Simulation summary

cubic La-Mg compound LaMg2 (Fd-3m), same cell size and shape as LaAl2
functional: r²SCAN
e-ph coupling constant: 0.546
mean free path of electrons at 300 K: 4.334 nm

cubic nickel(I) iodide (Fm-3m)
functional: r²SCAN
e-ph coupling constant: 0.445
mean free path of electrons at 300 K: 5.402 nm

hR3-calcium disilicide, -2.4% uniaxial strain parallel to [11-20]
functional: GGA-PBEsol
remark: doubtful: the k-mesh, or the interpolation on it, may be too coarse
e-ph coupling constant: 0.159

cubic copper (Fm-3m)
functional: GGA-PBEsol
e-ph coupling constant: 0.118
mean free path of electrons at 300 K: 40.49 nm
measured: electron–phonon coupling constant 0.08 (femtosecond pump-probe reflectivity)

B2 RhAl (Pm-3m)
functional: r²SCAN
e-ph coupling constant: 0.116
mean free path of electrons at 300 K: 59.87 nm

B2 MgAg (Pm-3m), under 15 GPa
functional: GGA-PBEsol
e-ph coupling constant: 0.160
mean free path of electrons at 300 K: 35.78 nm

CrB-type calcium monosilicide
functional: GGA-PBEsol
e-ph coupling constant: 0.257
mean free path of electrons at 300 K: 8.545 nm

Mo (Im-3m), +1.5% shear strain between [001] and [110]
functional: r²SCAN
e-ph coupling constant: 0.420
mean free path of electrons at 300 K: 13.24 nm
measured: Mo (bcc, Im-3m): electron–phonon coupling constant 0.41 (by McMillan's formula, Coulomb pseudopotential taken as 0.13)

Ag (Fm-3m), at 20 GPa
functional: GGA-PBEsol
e-ph coupling constant: 0.089
mean free path of electrons at 300 K: 71.11 nm
measured: Ag (Fm-3m) at ambient pressure: electron–phonon coupling constant 0.13 (recommended thermodynamic lambda)

alpha-elemental tantalum
functional: GGA-PBEsol
e-ph coupling constant: 0.942
mean free path of electrons at 300 K: 3.710 nm
measured: electron–phonon coupling constant 0.69 (empirical, from tunnelling or Tc measurements)

L12 ScGa3 (Pm-3m)
functional: r²SCAN
remark: doubtful
e-ph coupling constant: 0.583
measured: electron–phonon coupling constant 0.45 (by McMillan's formula, inverted McMillan formula from Tc and the Debye temperature)

cubic Ba-Zn compound BaZn (Pm-3m)
functional: GGA-PBEsol
remark: doubtful
e-ph coupling constant: 0.540